Simulation summary

Compound  Symmetry  System  Functional  Remark  Result  experiment
VCr3  Fm-3m  -  AM05  doubtful  enthalpy of mixing ΔH_mix with respect to pure Im-3m vanadium and Im-3m chromium -62.50 meV per atom  -
tetragonal ordered FeSe₀.₅Te₀.₅  P4mm  -  LDA  -  net magnetization 1.07 μ_B/atom  -
Ba2CuMoO6  I4/mmm  -  r2SCAN  -  mass density 6.58 g/cm³; cohesive energy per atom 5.45 eV atom⁻¹  -
monoclinic CsTlF₂  P2₁/c  (100) slab  r²SCAN+rVV10  -  specific surface energy 0.20 J m-2  -
rhombohedral KIrS₂  R-3m  -  r²SCAN+rVV10  -  net magnetization 0.00 μ_B/atom  -
tetragonal WOCl₄  I4  -  r²SCAN+D4  -  V/N 23.8 Å³ per atom  volume 23.94 Å³/atom (diffraction)
cotunnite-type SrH₂  Pnma  -  HSEsol  -  formation energy per atom -0.65 eV atom⁻¹  formation enthalpy -43 kcal/mol (298 K)
BeTe  F-43m  -  PBE  -  average high-frequency dielectric constant 7.541; zero-frequency electronic refractive index (directional average) 2.746; birefringence Δn (n_e − n_o) 0.000  electronic permittivity 7 (zinc blende, 298 K, infrared reflection), refractive index 2.65 (at 589 nm)
tetragonal Al₂BP₃  I-4m2  -1% uniaxial strain along [100]  r2SCAN  -  theoretical E_g (direct) 1.184 eV  -
InP  -  -  r2SCAN  -  mass density 4.70 g/cm³; formation energy with respect to competing phases -279 meV per atom; cohesive energy per atom 3.27 eV atom⁻¹  density 4.8 g/cm³ (zincblende), cohesive energy 3.36 eV per atom (atomisation enthalpy)
Ta6GeTe2  I4/mmm  -  PBE  -  net magnetization 0.00 μ_B/atom  -
orthorhombic CaCu₂SiSe₄  I222  -  r2SCAN  -  V/N 22.1 Å³ per atom  -
monoclinic SrAs₃  C2/m  -  r²SCAN+rVV10  only rough, in a semimetal  E_p,mid/E_p,max of the three principal plasma energies 0.66  -
CeIrPt4Si  P4/mmm  -  r²SCAN with the coupling to phonons  -  r2SCAN Sommerfeld coefficient 8.41 mJ/(mol K²)  -
trigonal GeSi₅  P3m1  -  PBE  -  theoretical VBM–CBM gap 0.64 eV  -
NbOSBr  C2/m  -  r²SCAN+rVV10  -  formation energy per atom -1.63 eV atom⁻¹  -